1. perovskite calcium metaplumbate: r2SCAN meta-GGA (remark: without LO-TO splitting) top optical phonon 601 cm⁻¹
2. quaternary Heusler MnCoNiSn (F-43m), -1% biaxial strain in the (001) plane: DFT (PBEsol) (remark: without LO-TO splitting) top optical phonon 238 cm⁻¹
3. ZnMoO4 (P2/c), +3% uniaxial strain along [001], other dimensions held: MACE-MPA-0 (machine-learned potential) (remark: without LO-TO splitting) top optical phonon 807 cm⁻¹ [measured: unstrained ZnMoO4 (P2/c): highest zone-centre phonon 878 cm⁻¹ (powder, FT-Raman)]
4. MgZn3S4 (#160), keeping the MgZn3Se4 lattice: HSE06 hybrid DFT (remark: without LO-TO splitting) top optical phonon 327 cm⁻¹